Calculated properties

r2SCAN+rVV10 predicts that KLaGeSe4 (P21) (remark: without LO-TO splitting) has a highest optical phonon frequency at Γ of 303 1/cm.

r2SCAN+rVV10 predicts that CrTi2S6 (C2/m) (remark: without LO-TO splitting) has a highest optical phonon frequency at Γ of 370 1/cm.

PET-OMat-S (machine-learned potential) predicts that Y3Sc2AlN6 (P3m1) (remark: without LO-TO splitting) has a highest optical phonon frequency at Γ of 612 1/cm.

DFT-r2SCAN predicts that strontium lutetium oxide (Fd-3m) (remark: without LO-TO splitting) has a highest optical phonon frequency at Γ of 592 1/cm.

DFT-r2SCAN predicts that Cu2AlBSe4 (I-4) (remark: without LO-TO splitting) has a highest optical phonon frequency at Γ of 539 1/cm.

DFT-r2SCAN predicts that A15 V3Sn (Pm-3n) (-1.5% uniaxial strain along [110], other dimensions held) (remark: without LO-TO splitting) has a highest optical phonon frequency at Γ of 275 1/cm.

DFT-r2SCAN gives InGa4Al3Sb8 (R3m) (remark: without LO-TO splitting) a highest optical phonon frequency at Γ of 327 1/cm.

PET-MAD-S 1.6 (machine-learned potential) predicts that MgTi2O4 (Fd-3m) (+2% uniaxial strain along [001], other dimensions held) (remark: without LO-TO splitting) has a highest optical phonon frequency at Γ of 599 1/cm.

DFT-PBEsol gives Cd3P2O8 (P-1) (remark: without LO-TO splitting) a highest optical phonon frequency at Γ of 1029 1/cm.

MACE-MPA-0 (machine-learned potential) gives Heusler TaCo2Al (remark: without LO-TO splitting) a highest optical phonon frequency at Γ of 313 1/cm.

DFT-HSE06 gives Sc3Sb2 (R-3m) (on the lattice of Sc3Bi2) (remark: without LO-TO splitting) a highest optical phonon frequency at Γ of 274 1/cm.

DFT-PBEsol gives strontium magnesium fluoride (I41/a) (remark: without LO-TO splitting) a highest optical phonon frequency at Γ of 503 1/cm.

DFT-PBEsol predicts that ScInSe2O8 (P-3m1) (remark: without LO-TO splitting) has a highest optical phonon frequency at Γ of 952 1/cm.

SevenNet-l3i5 (machine-learned potential) gives Cu5AuAgIn5 (Cm) (remark: without LO-TO splitting) a highest optical phonon frequency at Γ of 215 1/cm.

PET-MAD-S 1.6 (machine-learned potential) gives PtGeTe (Pmn21) (remark: without LO-TO splitting) a highest optical phonon frequency at Γ of 240 1/cm.

DFT-HSE06 gives Sc3ZnAl2 (P4/mmm) (+3% biaxial strain in the (110) plane, other dimensions held) (remark: without LO-TO splitting) a highest optical phonon frequency at Γ of 265 1/cm.

BEEF-vdW predicts that Pb2OPo (P4/nmm) (remark: without LO-TO splitting) has a highest optical phonon frequency at Γ of 345 1/cm.

DFT-r2SCAN gives CaCuAsO4 (Imma) (remark: has imaginary modes; without LO-TO splitting) a highest optical phonon frequency at Γ of 862 1/cm.

r2SCAN+rVV10 gives Rb3Nb2Br9 (P63/mmc) (remark: has imaginary modes; without LO-TO splitting) a highest optical phonon frequency at Γ of 290 1/cm.

DFT-r2SCAN gives Zr3Pt (Cmcm) (remark: without LO-TO splitting) a highest optical phonon frequency at Γ of 213 1/cm.

HISS predicts that Na2HgSiTe4 (I-42m) (remark: without LO-TO splitting) has a highest optical phonon frequency at Γ of 390 1/cm.

PET-MAD-S 1.6 (machine-learned potential) predicts that Ag3In5 (Pmmm) (remark: without LO-TO splitting) has a highest optical phonon frequency at Γ of 139 1/cm.

DFT-r2SCAN gives BaCa2V2O8 (R-3) (remark: without LO-TO splitting) a highest optical phonon frequency at Γ of 870 1/cm.

DFT-r2SCAN predicts that KSbF4 (Pmmn) (remark: without LO-TO splitting) has a highest optical phonon frequency at Γ of 560 1/cm.

DFT-HSE06 gives YAg5Sb (P4/mmm) (remark: doubtful: it relaxed to a cell whose proportions differ from the given one's by over 8%; without LO-TO splitting) a highest optical phonon frequency at Γ of 157 1/cm.

optPBE-vdW predicts that mercuric telluride (P42/mnm) (remark: without LO-TO splitting) has a highest optical phonon frequency at Γ of 127 1/cm. Measurements on HgTe (zinc blende, F-43m) find a highest zone-centre phonon of 116 cm⁻¹ (film, 1.5 K, resonant Raman scattering).

HSE03 predicts that Ti5Pd (Cmmm) (remark: without LO-TO splitting) has a highest optical phonon frequency at Γ of 284 1/cm.

MACE-MPA-0 (machine-learned potential) predicts that CaMg2Cd3 (P4/mmm) (remark: without LO-TO splitting) has a highest optical phonon frequency at Γ of 167 1/cm.

DFT-PBEsol gives Sn3CuAu2 (R-3c) (remark: without LO-TO splitting) a highest optical phonon frequency at Γ of 208 1/cm.

DFT-r2SCAN predicts that YSc2S3 (P-3m1) (remark: without LO-TO splitting) has a highest optical phonon frequency at Γ of 313 1/cm.

DFT-r2SCAN predicts that Ti2YS (R3m) (remark: without LO-TO splitting) has a highest optical phonon frequency at Γ of 403 1/cm.

DFT-PBEsol predicts that CdSiPBi (I212121) (-1.2% uniaxial strain along [010]) (remark: without LO-TO splitting) has a highest optical phonon frequency at Γ of 412 1/cm.